Computed values

r2SCAN+rVV10 with HSE06 band edges predicts that Se on Te's site in Mg2TeSe in Cm (site 2a at 0.67 0 0.53, in the growth that favours it most) has a midgap formation energy of 0.15 eV.

r2SCAN+rVV10 with HSE06 band edges predicts that Ga substituting for Ge (Ga$_\text{Ge}$) in orthorhombic germanium diselenide (GeSe$_{2}$) in Fdd2, No. 43 (site 8a: 0 0 0) (remark: further charges may be stable) has a no-phonon line energy for electron trapping by the defect in charge state 0 of 1.71 eV, a Franck-Condon shift d$_{FC}$ for capture of an electron by a center of charge 0 of 0.32 eV, a mean phonon energy ħω for electron capture at q = 0 of 24 meV, a classical electron capture barrier ΔE$_{b}$ (initial charge 0) of 1.54 eV, a PL peak position for radiative electron capture by the 0 charge state of 1.40 eV and a photoluminescence linewidth at 300 K for recombination of a conduction-band electron with the defect in charge state 0 of 0.31 eV.

r²SCAN gives tetragonal Ba$_{3}$In$_{2}$O$_{5}$Cl$_{2}$ in I4/mmm, No. 139 a hole effective mass in the ab plane of 0.57 m0.

r2SCAN+D3(BJ) predicts that triclinic C$_{12}$H$_{10}$Cl$_{2}$HgN$_{2}$O$_{4}$ in P$\bar{1}$, No. 2 (at 2 GPa) has an electron effective mass of 3.30 m0.

AM05 gives monoclinic Hg$_{3}$S$_{2}$Te in Cc, No. 9 (chemically ordered, P1) (remark: doubtful: it includes the strain energy of another functional's geometry) a formation enthalpy of -0.30 eV atom⁻¹.

HSE gives cubic ordered Cd$_{0.75}$Zn$_{0.25}$S in P$\bar{4}$3m, No. 215 a calculated energy gap of 2.33 eV.

r²SCAN predicts that the cubic Ba$_{2}$InRuO$_{6}$(100) surface in Fm$\bar{3}$m, No. 225 (terminated by InRuO$_{4}$ over O, from the bulk band edges) has a surface IP of 5.48 eV.

r²SCAN predicts that Ag5ZnGa2 in Pbam has a maximum ρλ over the transport axes of 10.1 ×10⁻¹⁶ Ω m².

r2SCAN+U gives Na2MnSiO4(CO3) in P21/m an energy above hull (E$_{hull}$) of 32 meV/atom and a mass per unit volume of 2.91 g cm⁻³.

r2SCAN with HSE06 band edges predicts that Al substituting for Sn (Al$_\text{Sn}$) in monoclinic Hf$_{3}$SnO$_{8}$ in P2, No. 3 (in the growth regime where the defect forms most readily) has a defect formation energy of the 0 charge state for E$_{F}$ at the valence band edge of 2.00 eV and a defect formation energy of the -1 charge state for E$_{F}$ at the valence band edge of 3.45 eV.

r2SCAN+D3(BJ) gives alpha-nitrogen dioxide a lowest zone-center optical phonon frequency (negative if imaginary) of 61.14 cm-1.

r²SCAN gives Sr3Au2Ge4 in C2/m a minimum Ge–Ge interatomic distance of 2.46 Å, a shortest Au–Ge bond length of 2.51 Å, a shortest Sr–Au bond length of 3.39 Å and a shortest Sr–Ge bond length of 3.39 Å.

r²SCAN gives Pd5Au2Bi in I4/mmm an electron occupation of the 6p subshell per bismuth atom of 3.0 and an occupied Bi 6p band center relative to the Fermi level of -4.62 eV.

r²SCAN predicts that Ba2PN3 in P-1 has a highest polar LO phonon frequency of 996 cm-1.

r²SCAN predicts that orthorhombic NbPt$_{2}$ in Immm, No. 71 (under uniaxial strain of +2% in the [010] direction) has a lattice parameter along the a axis of 2.787 Å, a cell length b of 4.050 Å, a lattice constant c of 8.449 Å, a mass per unit volume of 16.82 g cm⁻³, a mean distance to the closest neighbouring atom of 2.787 Å and a shortest bond length from Nb to its first coordination sphere of 2.787 Å. In experiments on NbPt2 (Immm), a = 2.801, b = 3.951, c = 8.459 Å (diffraction, on the paper's own axes).

r²SCAN gives rhombohedral Bi$_{6}$IrO$_{12}$ in R$\bar{3}$, No. 148 an atomic volume of 15.2 A^3/atom.